Computed values

CdZnS2 (P-4m2, #115), at p = 2 GPa by PBEsol → lowest zone-centre optic mode frequency (negative when imaginary) 59.02 cm-1, isotropic average of the lattice thermal conductivity tensor at 300 K 13.07 W m⁻¹ K⁻¹, lattice thermal conductivity perpendicular to the c axis at 300 K 13.65 W m⁻¹ K⁻¹, c-axis phonon thermal conductivity κ_ph at T = 300 K 11.90 W m⁻¹ K⁻¹, mean κ_lat of the monoisotopic crystal at T = 300 K 13.91 W m⁻¹ K⁻¹
BaZnOS (Cmcm, #63) by HSEsol → calculated direct band gap 3.70 eV, D_calc 5.52 g/cc, decomposition energy (negative if stable) -21 meV/atom
Pt2SeTe, two-dimensional crystal, parallel-stacked bilayer, Se on top of Pt by PBE+D3(BJ) → electronic density of states near the Fermi level (within about 0.2 eV) 0.565 states/eV per atom, adhesion energy between the two layers 0.695 J/m²
B3 AlSb by PBEsol → Poisson's ratio from the Hill-averaged bulk and shear moduli 0.273, polycrystalline longitudinal elastic wave velocity v_l 4.683 km/s, transverse acoustic velocity v_T in polycrystalline form 2.616 km/s, θ_D from elastic constants 281.1 K; vs experiment: Poisson's ratio = 0.33 (zincblende), longitudinal speed of sound = 4.85 km/s (298 K), transverse speed of sound = 2.84 km/s, Debye temperature = 292 K (referred to 0 K)
SrCaMn2O6 (C222_1, #20) by r²SCAN+U → calculated E_g 2.50 eV
LiTcO2F4 (P-42_1m, #113) by HSE06+D3 → cell volume per atom 12.1 Å^3/atom
PbSn(CN2)2 (Pmc2_1, #26) by r²SCAN+rVV10, averaged at 300 K → direction-averaged hole mass 0.72 m0
Sr2CoO3Br (P4/nmm, #129) by PBE → formation energy per atom -2.03 eV/atom
Ra2BaWO6 (R-3) by r2SCAN → D_calc 8.23 g/cc, decomposition energy (negative if stable) -13 meV/atom, atomization energy per atom 5.85 eV/atom
CrIrPt2 (P4/mmm, #123) by r2SCAN → calculated E_g 0.00 eV
CuGa2AsS2 (I-4m2) by PET-MAD corrected by r²SCAN, by classical dynamics (remark: an upper limit) → base-10 logarithm of the tracer self-diffusion coefficient of copper at 600 K with no defects introduced (value or upper bound) -8.19 log₁₀ of cm²/s, log₁₀ of the MD-simulated 600 K Cu ionic conductivity σ (defect-free lattice, DFT-corrected machine-learning potential, may be an upper limit) -3.79 S/cm
Li2SbNbO6 (R-3) by WC → calculated minimum direct energy gap 2.812 eV
AlBPSb (P3m1) by r2SCAN → formation energy per atom -0.15 eV/atom
Ta2BSe2 (P6_3/mmc, #194) by r²SCAN+D4 → calculated E_g 0.00 eV
alpha-Ti by r2SCAN → lowest zone-centre optic mode frequency (negative when imaginary) 146.3 cm-1
FeVF6 (R-3) by r2SCAN → maximum local magnetic moment 3.96 μ_B, J_s 0.35 T, energy of the lowest non-ferromagnetic order relative to the ferromagnetic state 31.7 meV per magnetic atom
matlockite-type SrBrF by r²SCAN+rVV10 → D_calc 4.81 g/cc, decomposition energy (negative if stable) -76 meV/atom, atomization energy per atom 4.87 eV/atom
Be2(BO3)(ClO2) (C2) by PBEsol, harmonic → lowest non-acoustic phonon frequency at Γ using the PBEsol functional (negative values denote imaginary modes) 81 cm-1, PBEsol maximum zone-center phonon frequency without the nonanalytic term 1294 cm-1, lowest cell-doubling zone-boundary phonon frequency from PBEsol (imaginary frequencies given as negative) 38 cm-1, most negative imaginary-mode wavenumber calculated with the PBEsol functional (0 if none) 0 cm-1, maximum lattice vibrational frequency at the PBEsol level 1398 cm-1, ⟨ω_ph⟩ from PBEsol 565 cm-1
Li3BaZn (R-3m, #166) by r2SCAN → D_calc 2.74 g/cc, atomization energy per atom 1.68 eV/atom
CdFe2Se4 (P222, #16) by r²SCAN+rVV10 → formation energy per atom -0.40 eV/atom
KCu2Cl3 (Cmcm, #63) by HSE06 → calculated direct band gap 3.71 eV
NaAuTe (Cmcm, #63) by HSE06 → calculated E_g 2.26 eV
PaHfTc2(210) (Fm-3m, #225) by r²SCAN+rVV10 → surface energy γ 2.19 J/m²
K4Sr2Sb2O (I4/mmm, #139) by r²SCAN+rVV10 → D_calc 3.65 g/cc, atomization energy per atom 2.99 eV/atom
wurtzite ZnS (P6_3mc, #186), biaxial ε_∥ = +2%, (0001) plane by PBEsol+D3(BJ) → reciprocal of the direction-averaged inverse hole effective mass 0.404 m0, energy relative to the unstrained structure 7.257 meV/atom, average in-plane stress (tensile positive) 3.105 GPa; vs experiment: unstrained ZnS (P63mc): hole mass = 0.49 m_e (in the basal plane, top)
BiTaO3Se (P2_1/m, #11) by r2SCAN → formation energy per atom -2.05 eV/atom
OH2I2Cl (C2/m, #12), spin-unpolarized by r²SCAN+D4 → D_calc 3.30 g/cc
rhombohedral Sb2Se3 (R-3m), sheet, 3 layers by PBE+D3(BJ) → cleavage energy E_cl 0.42 J/m²
D022 TiAl3, at p = 6 GPa by PBE → cell volume per atom 15.2 Å^3/atom
In5PAs4 (Cm, #8), neutral point defect Vac(As) (site 1 of 4), 30-site supercell, all Δμ = 0 relative to the elemental phases by r2SCAN (remark: doubtful) → defect formation energy 2.88 eV
CuI–CuBr alloy (20% CuBr) doped with Li to 10^16.35 cm⁻³ and grown at 225 °C at anion share 0.74 by VASP (PBEsol with hybrid band edges) → log10 p (cm^-3) 18.43, E_A − E_V 0.167 eV, log₁₀(compensating charge density/cm⁻³) 17.24
MnPd2O6 (P2/m, #10) by r²SCAN+U → calculated direct band gap 0.90 eV